{"formula": "CsAg3S2", "sg": "C2/m, #12", "xc": "PBE", "atomic volume [Å3/atom]": 25.2, "measured": "volume 24.09 Å³/atom (diffraction)"}